DFT results

Compound  Space group  measured  Theory  Remark  Highest-frequency Γ mode without LO–TO splitting [cm^-1]
ZnV2S4  Ima2  -  r2SCAN  without LO-TO splitting  398
SrLaMnN4  P21/m  -  r2SCAN  without LO-TO splitting  910
S2 Ta1  No. 166  S2 Ta1 (2H, P63/mmc): highest zone-centre phonon = 404 cm⁻¹ (single crystal, 300 K, Raman spectroscopy)  HSE06+D3(BJ)  without LO-TO splitting  404
Al1 Ca1 Zn1  No. 189  -  PBEsol  without LO-TO splitting  261